Calculated properties

Crystal	Space group	System	Functional	Remark	Result	expt.
Ba1 Mo2 O14 P4	No. 15	-	r2SCAN+U and HSE06	-	strongest infrared line wavenumber 1136 cm^-1; IIR of the strongest band 2163 km/mol; combined IR intensity of all vibrational modes 17028 km/mol; maximum polar-mode LO frequency ωLO 1244 cm^-1	-
amorphous Ta65Ni35	-	-	DFT (r2SCAN)	a learned potential made the glass	ρKG(300 K) 159 μΩ·cm	-
silver aluminum tin telluride AgAlSnTe4	No. 82	-	r2SCAN+rVV10 and r2SCAN	-	average LO phonon energy 20 meV	-
Hf-Zn-Al compound Hf2ZnAl3	No. 166	-	DFT (r2SCAN)	-	density 8.33 g cm⁻³; energy relative to competing phases -27 meV atom⁻¹; crystal binding energy relative to isolated atoms 4.69 eV/atom; D(EF) 0.33 per eV per atom	-
W-Ag compound WAg3	No. 47	-	DFT (r2SCAN)	-	D(E) averaged from about 0.2 eV below to about 0.2 eV above EF 0.486 states/eV per atom; average vF 4.638 10⁵ m/s; intraband plasma frequency ωp (isotropic average) 4.901 eV; mean ρ0 × λ over crystal directions 13.65 10⁻¹⁶ Ω m²	-
Ni-Rh-Pd compound NiRhPd14	No. 38	-	DFT (r2SCAN)	-	ΔHf 0.03 eV/atom	-
F2 I1 Na1 O2	No. 63	conduction-band electrons	HSE06 with spin–orbit coupling	-	thermoelectric power (TEP) at 600 K with doping of 1e+18 per cubic centimetre -758 uV/K; thermoelectric power (TEP) at 600 K with doping of 1e+19 per cubic centimetre -560 uV/K; thermoelectric power (TEP) at 600 K with doping of 1e+20 per cubic centimetre -361 uV/K; thermoelectric power (TEP) at 600 K with doping of 1e+21 per cubic centimetre -165 uV/K	-
lithium nickel phosphide LiNi2P2	No. 139	(001) biaxial strain, ε = +1.5%	SG4	-	min. optical phonon freq. at Γ (imag. as negative) 154.7 cm^-1	-
titanium hafnium vanadium oxide TiHf2VO8	No. 21	(100) biaxial strain, ε = -2%	WC	-	net magnetic moment μ 0.08 μ_B/atom	-
Ca2Pt6B	Fm-3m	-	DFT (r2SCAN)	-	single-crystal elastic constant C11 231 GPa; single-crystal elastic constant C12 140 GPa; single-crystal elastic constant C44 54.4 GPa	-
Ba1 O3 Sb1	No. 12	-	DFT (r2SCAN)	-	calculated minimum direct band gap 2.020 eV	Ba1 O3 Sb1 (breathing-distorted cubic perovskite, Fm-3m): smallest direct gap 2.54 eV (powder, 300 K, diffuse reflectance spectroscopy)
B1 Ga1 N2(11-20) slab	No. 156	slab thickness = 7.2 Å	AM05	doubtful: it includes the strain energy of another functional's geometry	surface energy per unit area 0.76 J/m2	-